Simulation summary

Task: estimate the DFT (r2SCAN) result for Hf₂ZnAs (space group P2₁/m, no. 11).
Answer: E_f -0.68 eV atom⁻¹

Task: estimate the DFT (r2SCAN) result for YbAl3 (space group Pm-3m).
Answer: E_f -0.39 eV atom⁻¹
In experiments on it, the formation enthalpy is -130 kJ/mol, or -0.337 eV per atom (by direct calorimetry).

Task: estimate the r²SCAN+rVV10 result for Li₂SrCaSb₂ (space group P3̄m1, no. 164).
Answer: E_f -1.11 eV atom⁻¹

Q: What does BLYP give for BaV2O5(SeO3) (space group Pnma)?
A: The E_f is -2.24 eV atom⁻¹.

Q: What does r²SCAN+rVV10 give for Na₂ZnGeTe₄ (space group I4̄, no. 82) (remark: doubtful: it includes the strain energy of another functional's geometry)?
A: The E_f is -0.57 eV atom⁻¹.

Q: What does r²SCAN+rVV10 give for Cs₂Se₃ (space group Cmc2₁, no. 36)?
A: The E_f is -1.01 eV atom⁻¹.

Task: estimate the r²SCAN+rVV10 result for Sr2AsH (space group P21/c).
Answer: E_f -1.12 eV atom⁻¹

Task: estimate the DFT (r2SCAN) result for Zr5TaZn4 (space group P4/mmm).
Answer: E_f -0.22 eV atom⁻¹

Q: What does DFT (r2SCAN) give for Be₅BO₅N (space group P3m1, no. 156)?
A: The E_f is -2.65 eV atom⁻¹.

Q: What does DFT (PBEsol) give for MoIrCo (space group P2₁/m, no. 11)?
A: The E_f is -0.18 eV atom⁻¹.

Q: What does DFT (r2SCAN) give for Ag₂AlBO₄ (space group P4̄2m, no. 111)?
A: The E_f is -1.78 eV atom⁻¹.

Task: estimate the r²SCAN+rVV10 result for Cu2HgRuSe4 (space group I-42m).
Answer: E_f -0.13 eV atom⁻¹

Task: estimate the r²SCAN+rVV10 result for NiZrSnSe₃ (space group Cmcm, no. 63).
Answer: E_f -0.89 eV atom⁻¹

Q: What does DFT (r2SCAN) give for ZrTiCr₂Ge₂ (space group Pmn2₁, no. 31)?
A: The E_f is -0.50 eV atom⁻¹.

Q: What does r²SCAN+rVV10 give for Li6MgTe4 (space group Fd-3m)?
A: The E_f is -1.14 eV atom⁻¹.

Task: estimate the DFT (r2SCAN) result for Cr2RuRh9 (space group P4/mmm).
Answer: E_f -0.09 eV atom⁻¹